Computed values

Compound	Symmetry	Case	lab value	Method	Remark	Result
Cu2SiTe4	I-42m	-	-	r²SCAN+rVV10	-	computed VBM–CBM gap 0.00 eV
C17H17NO	P21	-	-	HSE	-	computed min. direct gap 3.69 eV; computed electronic band gap E_g with SOC included 3.69 eV
NbLi2I6	R-3, #148	-	-	r²SCAN+rVV10 shifted to the HSE06 gap	-	computed absorption onset relative to the band gap 0.09 eV; E_onset (direct absorption, α = 10/μm) 1.25 eV; coefficient of direct absorption for 589 nm light 3.9 per μm; photovoltaic efficiency limit of a 0.5 μm film from direct optical transitions 27.6 %
C16H8BrClF3NO	P-1, #2	-	-	r²SCAN+rVV10 shifted to the HSE06 gap	-	refractive index extrapolated to infinite wavelength 1.88; high-frequency relative permittivity 3.53; refractive index at 589 nm 2.00; zero-frequency electronic birefringence Δn(0) 0.620; birefringence at 589 nm 0.836; E_onset (direct absorption, α = 1/μm) 3.14 eV
Ba2In2Sb2P	P-1	-	-	r²SCAN+rVV10	-	real part of the dielectric function at 633 nm 4.7; imaginary part of the dielectric constant at a wavelength of 633 nm 12
CaPt2Cu3	P6/mmm	-	-	r²SCAN	-	unscreened intraband plasma energy 5.44 eV; minimum unscreened ħω_p over polarizations 5.05 eV; lowest bulk plasmon energy 7.15 eV; plasmonic FOM (−Re ε/Im ε) at 633 nm 0.46; percentage of solar radiation absorbed by an opaque slab 38 %; daylight transmittance of a 10 nm film 35 %
C6H4BrCu2N5	Cc, #9	-	-	r²SCAN + spin-orbit coupling	The undoped crystal's own electrons and holes change the coefficient by 10 μV/K or more up to 10¹⁸ per cm³ at 900 K, and the second set's often at heavier doping and lower temperature too. Those values hang on the gap, and on giving electrons and holes the same relaxation time. r2SCAN usually makes a gap too narrow	Seebeck coefficient at zero doping and T = 900 K -143 μV K⁻¹
RaSrSTe	R3m	+3% uniaxial strain along [0001]	-	MS-B86bl	-	energy difference ΔE with respect to the unstrained lattice 4.534 meV per atom; σ (uniaxial, tension positive) 1.367 GPa
IrYSr2O6	Fm-3m, #225	-	-	r²SCAN	-	yttrium 4d occupation number per atom 1.4; centroid of the occupied Y 4d PDOS (E_F = 0) -4.17 eV; iridium 5d occupation number per atom 6.3; centroid of the occupied Ir 5d PDOS (E_F = 0) -4.82 eV; oxygen 2p occupation number per atom 5.0; centroid of the occupied O 2p PDOS (E_F = 0) -3.74 eV
ScWMo2	Imm2	-	-	r²SCAN	-	(ρλ)_max (worst transport axis) 13.2 ×10⁻¹⁶ Ω m²
PdIr3La2Ge4	P-4m2, #115	-	-	r²SCAN	-	lanthanum 5d occupation number per atom 2.1; centroid of the occupied La 5d PDOS (E_F = 0) -2.80 eV; lanthanum 4f occupation number per atom 0.2; centroid of the occupied La 4f PDOS (E_F = 0) -1.97 eV; iridium 5d occupation number per atom 8.1; centroid of the occupied Ir 5d PDOS (E_F = 0) -2.87 eV
tetragonal CuInS2 (110) on top of tetragonal Si3Ge (112) [diamond structure (110)]	-	-	-	r²SCAN+rVV10 with HSE06 band edges	-	valence band offset (CuInS2 relative to Si3Ge) -0.760 eV; conduction band offset (CuInS2 relative to Si3Ge) -0.397 eV
Cu3Tb3Sb4	I-43d, #220	at 600 kelvin	-	r²SCAN	-	κ_lat 1.1 W/(m·K); monoisotopic lattice thermal conductivity 1.1 W/(m·K); κ_L at 100 nm grain size 0.93 W/(m·K); lattice thermal diffusivity (D_lat) 0.61 mm²/s; heat capacity at constant volume (C_v) 1.88 MJ/(m³ K); heat-capacity-weighted anharmonic phonon linewidth as a percentage of frequency 2.8
half-Heusler PtTiGe	F-43m, #216	-	-	r²SCAN+rVV10	-	B_0 172 GPa
Ni4CuCo3	P4/mmm, #123	in the unit cell of Co3CuAl4	-	mBEEF	-	total magnetic moment per atom 1.07 μB/atom
Ni2CaO4	P-1, #2	-	-	r²SCAN+U	-	valence-band separation E_v1 − E_v2 within the VBM spin channel 0.03 eV
CoDy2Si2	C2/m, #12	-	-	r²SCAN	-	mean Dy Bader volume 17.2 Å^3; mean Co Bader volume 15.6 Å^3; mean Si Bader volume 21.7 Å^3
Bi2Sn2RbCs	P3m1, #156	-	-	r²SCAN+rVV10	-	mean Cs Bader volume 41.9 Å^3; mean Rb Bader volume 31.8 Å^3; mean Sn Bader volume 41.4 Å^3; mean Bi Bader volume 46.0 Å^3
Ir2La4Se	R-3m, #166	-	-	r²SCAN+rVV10	-	shear modulus μ 22.1 GPa; Young's modulus 57.0 GPa; Poisson's coefficient ν 0.29; density 8.07 g/cm3; incompressibility K 42.3 GPa; universal anisotropy 1.1
HfZn3S5	P-6m2, #187	-	-	r²SCAN+rVV10	-	computed VBM–CBM gap 0.58 eV
C4H2N2O4	P2_1/c, #14	P = 1.5 GPa	C4H2N2O4 (P21/c) at ambient pressure: volume = 10.12 Å³/atom (293 K, diffraction)	rVV10	-	average volume per atom 9.2 Å^3/atom
DyCaKCl6	P-31c, #163	-	-	r²SCAN+rVV10 shifted to the HSE06 gap	4f levels left out	E_onset (direct absorption, α = 1/μm) 6.90 eV; computed absorption onset relative to the band gap 0.09 eV; E_onset (direct absorption, α = 10/μm) 7.01 eV; coefficient of direct absorption for 589 nm light 0.00 per μm; photovoltaic efficiency limit of a 0.5 μm film from direct optical transitions 0.0 %
RbZn2HP2O8	P-1, #2	C atom occupying an O lattice site (C_O), 2i site at (0.43, 0.7, 0.55), under the growth conditions most favorable for the defect	-	r²SCAN with HSE06 band edges	-	energy of defect formation with the Fermi level at the gap centre 5.02 eV
MgTe0.889Se0.111	F-43m, #216	random alloy	-	HSE	-	computed electronic band gap E_g with SOC included 2.98 eV; computed band-gap bowing 1.55 eV
Co2Sc13	P-1, #2	-	-	r²SCAN	-	cobalt electric field gradient (V_zz) -1.72 ×10²¹ V/m²; η_Q(Co) 0.77; unsigned quadrupole coupling constant (QCC) of Co 17.5 MHz; position of the highest-frequency peak in the cobalt NQR spectrum 3.51 MHz
SnSi2	P3m1, #156	biaxially strained by +1.2% in the (0001) plane	-	GFN1-xTB (tight binding)	-	average volume per atom 25.6 Å^3/atom
AlBiO3	R3m, #160	-	-	r²SCAN	-	Fröhlich electron-phonon coupling parameter for holes 2.94; hole-polaron binding energy E_b 191 meV; m_pol (holes) 2.8 mₑ; mean longitudinal optical phonon energy 62 meV
ZnNb4C2S	P-6m2, #187	-	-	r²SCAN	-	average volume per atom 14.1 Å^3/atom
monolayer WSSe (S side down) on CuZn(110)	-	-	-	r²SCAN+rVV10	-	unrelaxed W_sep 0.560 J m-2
CdZn2Se3	Cc	-	-	HSE	-	high-frequency relative permittivity 6.08; optical refractive index 2.47; optical anisotropy Δn 0.013; optical reflectivity at photon energies below E_g 0.179; electronic polarizability 21.8 Å³ per formula unit
Ga5Au5Ba2	Amm2, #38	-	-	r²SCAN	-	mean Ba Bader volume 26.6 Å^3; mean Au Bader volume 25.8 Å^3; mean Ga Bader volume 15.7 Å^3
monoclinic hafnium(IV) oxide	-	pair made of a C atom occupying an O lattice site and a C atom occupying an O lattice site (C_O–C_O)	-	HSE	a level of C_O–C_O may be missing	metastable trap level E_t − E_v (3+/2+) 0.87 eV; metastable trap depth E_c − E_t (3+/2+) 4.82 eV; metastable trap level E_t − E_v (2-/3-) 5.60 eV; metastable trap depth E_c − E_t (2-/3-) 0.09 eV; metastable trap level E_t − E_v (3-/4-) 3.94 eV; metastable trap depth E_c − E_t (3-/4-) 1.75 eV